With r2SCAN, we obtain for Ca2CuZn5 in Cmcm, orthorhombic a convex hull distance ΔE_hull of 62 meV/atom, a cohesion energy of 2.15 eV atom⁻¹, a DOS at E_F of 0.44 per eV per atom, a bare Sommerfeld coefficient of 8.32 mJ/(mol K²) and a density ρ of 5.12 g/cm^3.

With r2SCAN, we obtain for La5Ni2Ga3 in Cmcm a convex hull distance ΔE_hull of 0.0 meV/atom, a cohesion energy of 4.28 eV atom⁻¹, a DOS at E_F of 0.85 per eV per atom, a bare Sommerfeld coefficient of 20.1 mJ/(mol K²) and a density ρ of 6.81 g/cm^3.

With r2SCAN, we obtain for Ni2Rh3Pt4 in C2/m, monoclinic a convex hull distance ΔE_hull of 30 meV/atom, a cohesion energy of 5.42 eV atom⁻¹, a DOS at E_F of 1.16 per eV per atom, a bare Sommerfeld coefficient of 24.66 mJ/(mol K²), a density ρ of 15.98 g/cm^3 and a spin-orbit-corrected formation energy per atom of -0.052 eV atom⁻¹.

Calculations on Ti2TaAl5 in I4/mmm, tetragonal with r2SCAN yield a convex hull distance ΔE_hull of 60 meV/atom, a cohesion energy of 4.79 eV atom⁻¹, a DOS at E_F of 0.58 per eV per atom, a bare Sommerfeld coefficient of 10.96 mJ/(mol K²), a density ρ of 5.40 g/cm^3 and a spin-orbit-corrected formation energy per atom of -0.373 eV atom⁻¹.

With r2SCAN, we obtain for Ni4Zn8In in I4/mmm, tetragonal a convex hull distance ΔE_hull of 63 meV/atom, a cohesion energy of 2.67 eV atom⁻¹, a DOS at E_F of 0.42 per eV per atom, a bare Sommerfeld coefficient of 12.7 mJ/(mol K²) and a density ρ of 8.22 g/cm^3.

With r2SCAN, we obtain for La2NiPd in P2_1/m, monoclinic a convex hull distance ΔE_hull of 16 meV/atom, a cohesion energy of 4.69 eV atom⁻¹, a DOS at E_F of 0.75 per eV per atom, a bare Sommerfeld coefficient of 7.08 mJ/(mol K²) and a density ρ of 7.60 g/cm^3.

Calculations on ZrCuZnSn in Pmmm with r2SCAN yield a convex hull distance ΔE_hull of 62 meV/atom, a cohesion energy of 3.88 eV atom⁻¹, a DOS at E_F of 0.33 per eV per atom, a bare Sommerfeld coefficient of 3.12 mJ/(mol K²), a density ρ of 8.02 g/cm^3 and a spin-orbit-corrected formation energy per atom of -0.296 eV atom⁻¹.

Calculations on Sr3Mn2CmO8 in Amm2, orthorhombic with r2SCAN+U yield a convex hull distance ΔE_hull of 0.0 meV/atom, a DOS at E_F of 0.05 per eV per atom, a bare Sommerfeld coefficient of 0.13 ×10⁻⁴ k_B/K per atom, a density ρ of 6.80 g/cm^3, a net magnetic moment of 0.00 μB per formula unit and a spin-orbit-corrected formation energy per atom of -2.855 eV atom⁻¹.

With r2SCAN, we obtain for Rh5In4Sn in P4/mmm a convex hull distance ΔE_hull of 31 meV/atom, a cohesion energy of 4.48 eV atom⁻¹, a DOS at E_F of 0.39 per eV per atom, a bare Sommerfeld coefficient of 9.2 mJ/(mol K²), a density ρ of 10.96 g/cm^3 and a spin-orbit-corrected formation energy per atom of -0.478 eV atom⁻¹.

With r2SCAN, we obtain for BaIn2Ga2 in I4/mmm, tetragonal a convex hull distance ΔE_hull of 42 meV/atom, a cohesion energy of 2.97 eV atom⁻¹, a DOS at E_F of 0.34 per eV per atom, a bare Sommerfeld coefficient of 4.05 mJ/(mol K²) and a density ρ of 6.29 g/cm^3.

Calculations on BaIr2Sn2 in P4/nmm with r2SCAN yield a convex hull distance ΔE_hull of 14 meV/atom, a cohesion energy of 5.04 eV atom⁻¹, a DOS at E_F of 0.53 per eV per atom, a bare Sommerfeld coefficient of 6.20 mJ/(mol K²), a density ρ of 10.83 g/cm^3 and a spin-orbit-corrected formation energy per atom of -0.465 eV atom⁻¹.

With r2SCAN+rVV10, we obtain for Au2InSnBi in C2/m, monoclinic a convex hull distance ΔE_hull of 76 meV/atom, a cohesion energy of 3.35 eV atom⁻¹, a DOS at E_F of 0.39 per eV per atom, a bare Sommerfeld coefficient of 4.65 mJ/(mol K²), a density ρ of 11.19 g/cm^3 and a spin-orbit-corrected formation energy per atom of -0.087 eV atom⁻¹.

Calculations on BaMg2RhZn in P4/mmm, tetragonal with r2SCAN yield a convex hull distance ΔE_hull of 48 meV/atom, a cohesion energy of 2.77 eV atom⁻¹, a DOS at E_F of 0.56 per eV per atom, a bare Sommerfeld coefficient of 6.65 mJ/(mol K²) and a density ρ of 4.64 g/cm^3.

Calculations on NbCo10B3 in Fm-3m, cubic with r2SCAN yield a convex hull distance ΔE_hull of 60 meV/atom, a cohesion energy of 5.32 eV atom⁻¹, a DOS at E_F of 0.36 per eV per atom, a bare Sommerfeld coefficient of 12.0 mJ/(mol K²) and a density ρ of 8.41 g/cm^3.

With r2SCAN, we obtain for Mg2Pd3Cu2 in C2/m a convex hull distance ΔE_hull of 74 meV/atom, a cohesion energy of 3.77 eV atom⁻¹, a DOS at E_F of 0.34 per eV per atom, a bare Sommerfeld coefficient of 5.67 mJ/(mol K²) and a density ρ of 8.13 g/cm^3.

With r2SCAN, we obtain for TiTc4Al in Cmmm a convex hull distance ΔE_hull of 0.0 meV/atom, a cohesion energy of 6.04 eV atom⁻¹, a DOS at E_F of 0.38 per eV per atom, a bare Sommerfeld coefficient of 5.40 mJ/(mol K²) and a density ρ of 9.05 g/cm^3.

Calculations on LaZr2Fe9 in R-3m, rhombohedral with r2SCAN yield a convex hull distance ΔE_hull of 63 meV/atom, a cohesion energy of 4.82 eV atom⁻¹, a DOS at E_F of 0.56 per eV per atom, a bare Sommerfeld coefficient of 15.8 mJ/(mol K²) and a density ρ of 7.54 g/cm^3.

With r2SCAN+rVV10, we obtain for TaSe2 (tantalum diselenide) in P-1, triclinic a convex hull distance ΔE_hull of 21 meV/atom, a cohesion energy of 5.50 eV atom⁻¹, a DOS at E_F of 0.28 per eV per atom, a bare Sommerfeld coefficient of 1.98 mJ/(mol K²), a density ρ of 8.44 g/cm^3 and a spin-orbit-corrected formation energy per atom of -0.915 eV atom⁻¹. As measured, TaSe2 (2H, P63/mmc) has a density of 8.669 g/cm³. As measured, TaSe2 (P63/mmc) has a Sommerfeld coefficient of 4.5 mJ/(mol K²) (with the Fermi surface partly gapped by charge-density waves, from the heat capacity).

Calculations on Cu2SnTe3 in Cc, monoclinic with r2SCAN+rVV10 yield a convex hull distance ΔE_hull of 19 meV/atom, a cohesion energy of 3.36 eV atom⁻¹, a DOS at E_F of 0.05 per eV per atom, a bare Sommerfeld coefficient of 0.78 mJ/(mol K²), a density ρ of 6.16 g/cm^3 and a spin-orbit-corrected formation energy per atom of -0.144 eV atom⁻¹. In the lab, Cu2SnTe3 (cubic, F-43m) shows a density of 6.29 g/cm³ (calculated from X-ray cell). In the lab, Cu2SnTe3 (phase not stated) shows a formation enthalpy of -118.7 kJ/mol (298 K, EMF).

Calculations on YCo2 in P6/mmm with r2SCAN yield a convex hull distance ΔE_hull of 23 meV/atom, a cohesion energy of 4.64 eV atom⁻¹, a DOS at E_F of 0.26 per eV per atom, a bare Sommerfeld coefficient of 1.86 mJ/(mol K²) and a density ρ of 6.51 g/cm^3. As measured, YCo2 (Fd-3m) has a Sommerfeld coefficient of 36.3 mJ/(mol K²).

With r2SCAN, we obtain for Mg2Ag3Al2 in C2/m, monoclinic a convex hull distance ΔE_hull of 78 meV/atom, a cohesion energy of 2.82 eV atom⁻¹, a DOS at E_F of 0.29 per eV per atom, a bare Sommerfeld coefficient of 4.69 mJ/(mol K²) and a density ρ of 5.80 g/cm^3.

With r2SCAN, we obtain for LaMgPdAg in R3m, rhombohedral a convex hull distance ΔE_hull of 31 meV/atom, a cohesion energy of 3.67 eV atom⁻¹, a DOS at E_F of 0.54 per eV per atom, a bare Sommerfeld coefficient of 5.04 mJ/(mol K²) and a density ρ of 6.82 g/cm^3.

With r2SCAN, we obtain for V4Ga2N in I4_1/amd, tetragonal a convex hull distance ΔE_hull of 66 meV/atom, a cohesion energy of 4.74 eV atom⁻¹, a DOS at E_F of 0.45 per eV per atom, a bare Sommerfeld coefficient of 7.35 mJ/(mol K²) and a density ρ of 6.68 g/cm^3.

With r2SCAN, we obtain for Ca4GeSb in P4/mmm, tetragonal a convex hull distance ΔE_hull of 28 meV/atom, a cohesion energy of 3.33 eV atom⁻¹, a DOS at E_F of 0.45 per eV per atom, a bare Sommerfeld coefficient of 6.30 mJ/(mol K²), a density ρ of 3.06 g/cm^3 and a spin-orbit-corrected formation energy per atom of -0.865 eV atom⁻¹.